C2H4As4O4 (P21/m) was studied in HSE06+D3, where its net moment equals 0.00 μB/atom.

Within r2SCAN, Tl2H4AsPO8 (C2) is found to have a computed smallest direct gap of 4.838 eV.

Ag3NpS4 (P2/c, monoclinic) was studied in r2SCAN, where its sizes of spin moments (with spin-orbit coupling, Np) equals 2.72 μB.

CaK4NaNi6O12 (P1, triclinic) was studied in r²SCAN+U, where its energy of formation equals -1.40 eV/atom.

AgFe2O8Sr3 (Pmm2, orthorhombic) was studied in r²SCAN+U, where its largest spin moment within a sphere equals 3.56 μB, its mean spin splitting in the top 1 eV of filled states equals 0.009 eV, its mean spin splitting in the bottom 1 eV of empty states equals 0.005 eV and its best other order less best altermagnet equals 19 meV per magnetic atom.

Within r2SCAN, Bi3FO4 (C2, monoclinic) is found to have an energy of formation of -1.50 eV/atom.

Within r2SCAN, CaSbAsO6 (P-31c) is found to have an electrons per atom (filled shells, Sb 5s) of 0.7, a band centre from the valence band top (filled shells, Sb 5s) of -7.55 eV, an electrons per atom (filled shells, Sb 5p) of 1.1, a band centre from the valence band top (filled shells, Sb 5p) of -4.17 eV, an electrons per atom (filled shells, As 4s) of 0.7 and a band centre from the valence band top (filled shells, As 4s) of -9.00 eV.

Within r²SCAN+rVV10, Sb2Te (Cmcm) (remark: metallic, and in good metals electrons carry most of the heat) is found to have an electronic thermal conductivity by Wiedemann Franz at 300 K (PBEsol + spin-orbit coupling) of 34 W/(m K), a bulk over shear modulus of 4.42, a longitudinal sound speed of 3.29 km/s, a transverse sound speed of 1.37 km/s, a mean sound speed of 1.55 km/s, a Debye temperature of 148 K and a minimum lattice thermal conductivity of 0.35 W/(m K).

A Bi-for-Al substitution in B2 RhAl (Pm-3m) (substituted fraction x = 1/16) was studied in optB88-vdW (remark: doubtful: it includes the strain energy of another functional's geometry), where its substitution energy equals 4.86 eV.

Within r²SCAN+rVV10 with HSE06 band edges, ZrO2(100) (polar orthorhombic hafnia structure) covered by Ag(111) is found to have an electron barrier of 1.22 eV.

CaNpO8P2 (C2, monoclinic) was studied in r²SCAN+U, where its energy above hull equals 36 meV/atom and its density equals 5.06 g/cm³.

NiSO4·H2O (C2/c) was studied in r²SCAN+U, where its quadrupole coupling size (H) equals 0.208 MHz, its highest NQR line (H) equals 0.159 MHz, its field gradient Vzz (S) equals -1.32 ×10²¹ V/m², its field gradient's asymmetry (S) equals 0.93, its quadrupole coupling size (S) equals 2.21 MHz and its highest NQR line (S) equals 1.26 MHz.

Within r2SCAN, Ni2Sc2Ti (P4/mbm, tetragonal) is found to have a states at the Fermi level of 0.99 per eV per atom.

aluminogermanate sodalite Al3Ge3INa4O12 (at 600 K) was studied in r2SCAN, where its median free path (heat carriers) equals 22 nm, its median speed (heat carriers) equals 2.2 km/s and its median lifetime (heat carriers) equals 8.7 ps.

Within r2SCAN, CuGe2RhSr (I-4m2, tetragonal) is found to have a shear modulus of 38.3 GPa, a Young's modulus of 99.2 GPa, a Poisson ratio of 0.29, a density of 7.01 g/cm³, a hydrostatic bulk modulus of 79.6 GPa and a universal anisotropy index of 0.71.

Al6GeHf2 (C2/m, monoclinic) was studied in r2SCAN, where its width of hyperbolic range equals 0.00 eV and its mean interband ε2 from 800 to 2500 nm equals 53.

The C_N defect in N2PtS2 (C2/m, monoclinic) (in equilibrium with the phases into which the crystal would decompose) was studied in r²SCAN+rVV10 with HSE06 band edges, where its formation energy with Fermi level in mid gap equals 2.83 eV.

AlFeNbNi (F-43m, cubic) was studied in r2SCAN, where its magnetisation equals 0.44 T and its spin polarisation at Fermi level equals 99 %.

Within r²SCAN+rVV10, S2Se3Sn6Te (C2/m, monoclinic) is found to have an elastic constant (C46) of -3.3 GPa.

MnTe2 (Pnnm, orthorhombic) was studied in r2SCAN (remark: doubtful: it includes the strain energy of another functional's geometry), where its energy of formation equals -0.17 eV/atom. In experiments on MnTe2 (Pa-3), the formation enthalpy is -124.7 kJ/mol (powder, 298 K, EMF with liquid electrolyte).

Cu2In2PdPtZr2 (P-4m2, tetragonal) was studied in r2SCAN, where its reflectance (450 nm) equals 42 %, its reflectance (550 nm) equals 42 %, its reflectance (633 nm) equals 47 % and its reflectance (650 nm) equals 50 %.

CrHf8 (I4/mmm, tetragonal) was studied in PET-OMat-S (machine-learned potential), where its lowest optical phonon at the zone centre (negative if imaginary) equals -43.33 cm⁻¹.

BaPdSSe (P21/m, monoclinic) was studied in AM05 (remark: doubtful: the gap is so narrow that the bands may be inverted), where its mean electron mass equals 0.60 m_e.

Within r2SCAN, Ca2N2Sr (C2/m, monoclinic) is found to have a density of 3.46 g/cm³, an energy above competing phases of 32 meV/atom and a cohesive energy of 3.94 eV/atom.

Within GW (G0W0 from r²SCAN), In3PO4 (P63) is found to have a computed band gap of 1.88 eV.

A (001) film of In5Ir2 (about 11 Å thick, with Zn for the outermost In) was studied in HSE06, where its computed band gap equals 0.00 eV.

Within r2SCAN, Y5Pt2Ge5 (C2/m) is found to have a permittivity at 633 nm (ε1) of 0.91 and a permittivity at 633 nm (ε2) of 16.

Within r2SCAN, HgNpO6Sr2 (C2/m, monoclinic) is found to have a field gradient Vzz (Sr) of -5.40 ×10²¹ V/m², a field gradient's asymmetry (Sr) of 0.49, a quadrupole coupling size (Sr) of 39.8 MHz and a highest NQR line (Sr) of 6.50 MHz.

CLa3Sb (Cmcm, orthorhombic) was studied in r²SCAN+rVV10, where its volume equals 27.9 Å³/atom.

CuInPtZr (P42/mmc, tetragonal) was studied in r2SCAN, where its energy of formation equals -0.61 eV/atom.

Ca2Fe2O5 (Pbam, orthorhombic) was studied in r²SCAN+U, where its elastic constant (C44) equals 92.5 GPa, its elastic constant (C55) equals 82.6 GPa and its elastic constant (C66) equals 68.3 GPa.

GeInV6 (Pm-3, cubic) was studied in r2SCAN, where its unscreened plasma energy of free electrons equals 1.84 eV, its lowest plasmon equals 18.50 eV, its sunlight absorbed by an opaque piece equals 43 %, its daylight through a 10 nm film equals 16 % and its mean interband ε2 from 800 to 2500 nm equals 42.